Simulation summary

According to r2SCAN+SOC, conduction electrons in Sc2GeSe4 (Fd-3m, No. 227) (remark: The undoped crystal's own electrons and holes change the coefficient by 10 μV/K or more up to 10¹⁸ per cm³ at 600 K and up to 10¹⁹ at 900 K, and the second set's often at heavier doping and lower temperature too. Those values, of which some even have their sign reversed, hang on the gap, and on giving electrons and holes the same relaxation time. r2SCAN usually makes a gap too narrow. HSE06 gives these bands a gap of 1.19 eV) has a thermopower at 300 K for a doping level of 1e+18 cm⁻³ of -580 uV/K, a thermopower at 300 K for a doping level of 1e+19 cm⁻³ of -387 uV/K, a thermopower at 300 K for a doping level of 1e+20 cm⁻³ of -225 uV/K and a thermopower at 300 K for a doping level of 1e+21 cm⁻³ of -89 uV/K.
According to HSE12s, VInSbF6 (P3, No. 143) (+1% (0001) biaxial strain) has a maximum local spin moment of 2.419 μ_B.
At the HSE level, Al on C's site next to a vacancy of C in C (Fd-3m) (remark: shallow levels aren't counted) shows a highest stable charge state of 1 e.
In the lab, WSe2 (2H, P63/mmc) at ambient pressure shows a density of 9.4 g/cm³. At the HSE06+D3 level, WSe2 (P-6m2) (at 4 GPa) shows an a of 3.223 Å, a c lattice constant of 6.790 Å, a calculated density of 9.289 g/cm3, an average distance from each atom to its closest neighbor of 2.501 Å, a shortest Se nearest-neighbour distance of 2.501 Å and a longest Se–neighbour distance in the first coordination sphere of 2.501 Å.
At the r²SCAN level, LaFeNiAs2 (I-4m2, No. 119) shows an As NQCC (absolute value) of 44.3 MHz and a frequency of the uppermost As NQR line of 22.5 MHz.
According to HSE, CaMg2NiSe4 (Fmmm, No. 69) has a computed band gap of 2.2 eV.
At the r2SCAN+rVV10 level, Cu3Au(111)/HfSiO4(101) (remark: this method failed a lab check: a work of adhesion's change between two substrates) shows a work of separation of 0.97 J m⁻², a Wad (capped at 2γ_metal) of 0.97 J m⁻² and a contact angle of 114 deg.
At the r2SCAN with HSE06 band edges level, arsenic at the silicon position in 15R-SiC (Wyckoff 3a (0, 0, 0.27), at the chemical potential limit that most favors the defect) shows a defect formation energy at mid-gap of 1.52 eV.
According to r2SCAN+rVV10 shifted to the HSE06 gap, PuS2Br2 (C2/m) has a computed onset–gap separation (E_onset − E_gap) of 0.18 eV, an E_onset (direct absorption, α = 10/μm) of 1.77 eV and a limiting efficiency of a 0.5-micrometre-thick solar cell based on the direct absorption spectrum of 27.6 %.
At the r²SCAN level, MgSn4 (I4/mmm, No. 139) shows a formation energy per atom of 0.1 eV atom⁻¹.
Experiment gives ZnO (P63mc) a highest zone-centre phonon of 551.7 cm⁻¹ (single crystal, 10 K, inelastic neutron scattering). At the r2SCAN, harmonic level, wurtzite ZnO (remark: without LO-TO splitting) shows a highest phonon wavenumber at q = 0 (without LO–TO splitting) of 543 cm⁻¹.
At the r²SCAN level, CaAgW2O8 (P-1, No. 2) shows an elastic stiffness constant C24 of 10.5 GPa, an elastic stiffness constant C25 of -14.9 GPa, an elastic stiffness constant C26 of -3.0 GPa, an elastic stiffness constant C34 of 12.3 GPa, an elastic stiffness constant C35 of 0.0 GPa and an elastic stiffness constant C36 of -6.3 GPa.
According to r2SCAN+D4, C8H6BrN3O2 (P-1, No. 2) (at 4 GPa) has a computed direct band gap of 2.978 eV.
According to r2SCAN+SOC, ordered In0.5Al0.5P (P-4m2, No. 115) has an intrinsic Seebeck coefficient along the a axis at 900 K of -59 uV/K and an undoped c-axis Seebeck coefficient at 900 K of -430 uV/K.
According to r2SCAN+rVV10 with HSE06 band edges, rhombohedral Bi4Se3(0001) deposited on monoclinic HfZrO4(001) [ferroelectric hafnia (100)] (remark: this method failed a lab check: a barrier's change between two metals on one substrate) has an n-SBH of 1.60 eV and a p-SBH of 4.12 eV.
At the r2SCAN+SOC level, C26H40P2 (P-1) shows a valence-band spin splitting of 0.00 meV, a linear-in-k valence-band spin-splitting parameter of 0.00 eV Å, a conduction-band spin splitting of 0.00 meV and a conduction-band spin-splitting coefficient α of 0.00 eV Å.
At the HSE06+SOC level, ThSiS (I4/mmm, No. 139) shows an intrinsic electrical conductivity divided by the relaxation time at 300 K of 220 ×10¹⁸ per Ω m s, an intrinsic electrical conductivity divided by the relaxation time at 600 K of 220 ×10¹⁸ per Ω m s and an intrinsic electrical conductivity divided by the relaxation time at 900 K of 250 ×10¹⁸ per Ω m s.
According to r²SCAN, V3Mo2Ru (P4/mmm, No. 123) has a mean Bader charge on vanadium atoms of 0.81 e, a mean Bader charge on molybdenum atoms of -0.61 e and a mean Bader charge on ruthenium atoms of -1.20 e.
According to r²SCAN, MnCo (Pm-3m, No. 221) has a spin polarization P at the Fermi energy of 85 %.
At the r2SCAN+rVV10 level, RbKNbBr6 (P-31c, No. 163) shows a computed Eg^dir of 0.43 eV.
According to GGA-PBEsol, BaBi2HfO6 (R3, No. 146) (shear strain of +2.25% between the [0001] and [1-100] directions) (remark: doubtful) has an average electron effective mass of 0.83 m_0.
At the HSE level, the (11-20) surface of HgZn3S4 (P3m1) (9.6 Å film) shows a computed band gap of 2.6 eV.
According to r²SCAN, Ca2In7Sn2 (C2/m, No. 12) (remark: metallic, and in good metals electrons carry most of the heat) has a B/G of 3.72, a longitudinal elastic wave velocity (vl) of 3.02 km s⁻¹, a shear wave velocity of 1.34 km s⁻¹, an average acoustic velocity of 1.51 km s⁻¹, a Debye temperature of 150 K and an amorphous limit of the lattice thermal conductivity of 0.35 W/m-K.
At the r²SCAN level, the 193Ir Mössbauer spectrum of CoNiIr (Imm2, No. 44) shows an Ir isomer shift relative to Ir metal of 0.80 mm/s.
According to r²SCAN, a (010)-oriented surface of NbRhPt4 (Cmmm, No. 65) (terminated by 2 Pt over NbRh) has a specific surface energy of 1.7 J m⁻².
At the WC level, NpBr3 (P63/m, No. 176) shows a net spin moment of 1.0 μB/atom.
Experimentally, CuGe2P3 (phase not stated) has a thermal conductivity of 3.76 W/(m K) (300 K). At the PET-MAD-S 1.6 (machine-learned potential) level, CuGe2P3 (Imm2, No. 44) shows a lowest q = 0 optical phonon frequency ν_opt (minus sign if imaginary) of 93.11 cm⁻¹, a lattice thermal conductivity (κxx + κyy + κzz)/3 at 300 K of 25.87 W/m-K and a directionally averaged lattice thermal conductivity at 300 K without isotope scattering of 27.27 W/m-K.
At the r²SCAN level, ordered RuSb0.5As1.5 (Pm, No. 6) (remark: signs depend on the cell's orientation) shows an electronic contribution to the Pockels coefficient r11 of -0.88 pm/V, an electronic contribution to the Pockels coefficient r23 of -0.35 pm/V, an electronic contribution to the Pockels coefficient r13 of -0.30 pm/V, an electronic contribution to the Pockels coefficient r53 of 0.24 pm/V, an electronic contribution to the Pockels coefficient r33 of -0.16 pm/V and an electronic contribution to the Pockels coefficient r51 of -0.27 pm/V.
At the r2SCAN+U+rVV10 level, Mg2NiBr6 (C2/m, No. 12) shows a Ni NQCC (absolute value) of 1.99 MHz and a frequency of the uppermost Ni NQR line of 1.00 MHz.
As measured, RuAl (Pm-3m) has a shear modulus of 106 GPa (polycrystal, experimental column of Table 8), a Young's modulus of 271 GPa (polycrystal, experimental column of Table 8) and a Poisson's ratio of 0.28 (polycrystal, experimental column of Table 8). At the revPBE level, B2 RuAl shows an isotropic shear modulus of 103 GPa, an orientation-averaged Young's modulus of 264 GPa, a Poisson coefficient ν in the isotropic approximation of 0.278, a C11 of 306 GPa, a C12 of 144 GPa and a C13 of 144 GPa.
At the r²SCAN level, Sc6Ru5Ir (Immm) shows a ρλ along the worst axis of 8.59 ×10⁻¹⁶ Ω m².
According to r²SCAN, the (011) surface of RhZn5 (Immm) (ending in half a plane of Zn over Zn and Zn and, on the other side, ending in half a plane of Zn over Zn and Rh) has a surface energy averaged over both terminations of 1.16 J m⁻² and an isotropic part of the mean tensile surface stress of 1.9 N/m.